DFT results

## La₂Rh₂Ge (#15)
r2SCAN results
nearest neighbours (Rh–Ge): 2.59 Å
nearest neighbours (La–Rh): 2.89 Å

## Y4BiAs2Se (P2/m)
r2SCAN+rVV10 results
resistivity times mean free path along worst axis: 29.2 ×10⁻¹⁶ Ω m²

## La₂PtAl (#38)
HSE06 results
volume: 27.3 Å³/atom

## KAmS₂ (#166)
r2SCAN+rVV10 results
quadrupole coupling size (S): 1.86 MHz
highest NQR line (S): 0.928 MHz

## tetragonal SrZrO₃
MACE-MPA-0 (machine-learned potential) results
energy of formation: -3.39 eV/atom
measured: SrZrO3 (Pnma): formation enthalpy -422.6 kcal/mol (298 K)

## LaPdIn₂Si (#107)
BLYP results
density of states within about 0.2 eV of the Fermi level: 0.324 states/eV per atom

## Sn₂TiTe₆ (#12)
rVV10 results
lowest optical phonon at the zone centre (negative if imaginary): 24.49 cm⁻¹

## CdSn3Se4 (R-3m), (10-10) surface, 6.0 Å film
HISS results
computed smallest direct gap: 0.549 eV

## Fm-3m NaF(100) on I-42d AgGaS2(110)
r2SCAN+rVV10 results
work of separation: 0.276 J/m²
shortest distance across: 1.89 Å
interface dipole: -1.65 eV

## CdHgTe2 (Pnma), (001) surface, 12.0 Å film
TASK results
computed band gap: 1.55 eV

## HgCd₄S₅ (#160)
r2SCAN+rVV10 results
energy of formation: -0.67 eV/atom

## La3Cu2Si3 (Cmcm)
r2SCAN results
energy of formation: -0.66 eV/atom

## Ti₃RhPtIn₃ (#174)
r2SCAN results
mean spins with what they induce (Ti): 0.45 μB

## Na₃MnF₆ (#14)
HSE06 results
computed least direct gap: 3.63 eV

## Cs₂MnGaH₆ (#164)
r2SCAN shifted to the HSE06 gap results
refractive index at 589 nm (across c): 1.94
refractive index at 589 nm (along c): 2.23

## MgGeO₃ (#146), R3 ordered phase, 88% dissimilar pairs
PBEsol results
volume: 9.6 Å³/atom
measured: MgGeO3 (C2/c): volume 10.88 Å³/atom (293 K, diffraction)

## MgNi2IrC (P4/mmm)
r2SCAN results
states at the Fermi level: 0.32 per eV per atom

## Fe₆Zn₂Ga (#12)
r2SCAN results
states at the Fermi level per eV per atom of its element (Fe 3d): 0.55
states at the Fermi level per eV per atom of its element (Zn 3d): 0.020
states at the Fermi level per eV per atom of its element (Ga 4s): 0.049
states at the Fermi level per eV per atom of its element (Ga 4p): 0.29

## SrCuGa (#189)
r2SCAN results
states at the Fermi level: 0.50 per eV per atom

## CuFeAu₂O₆ (#15)
r2SCAN+U results
energy of formation: -0.62 eV/atom

## ZnIn₄Ga₃ (#12)
r2SCAN results
remark: elastically unstable
elastic constant (C44): 18.4 GPa
elastic constant (C55): 2.0 GPa
elastic constant (C66): 0.1 GPa
elastic constant (C15): 3.6 GPa
elastic constant (C25): 0.9 GPa
elastic constant (C35): -2.4 GPa

## Pd(111)/corundum-structured Al₂O₃(112̄0)
r2SCAN+rVV10 results
remark: this method failed a lab check: a work of adhesion's change between two substrates
work of separation: 1.23 J/m²
work of adhesion (at most twice the metal's surface energy): 1.23 J/m²
contact angle: 111 degrees
measured: Pd on Al2O3: work of adhesion 0.735 J/m² (liquid metal, at metal's melting point)

## Fe₂Si (#164), ferromagnetic (112̄0) planes stacked antiferromagnetically
PBEsol+SOC results
density of states within about 0.4 eV of the Fermi level: 0.845 states/eV per atom
largest orbital moment on one atom, in size: 0.048 μB

## Ca₈Mg₂Au (#12)
r2SCAN results
unscreened plasma energy of free electrons: 3.08 eV
least unscreened plasma energy over polarisations: 3.01 eV
lowest plasmon: 9.43 eV
plasmonic quality −ε1/ε2 at 633 nm: 1.4
sunlight absorbed by an opaque piece: 28 %
daylight through a 10 nm film: 57 %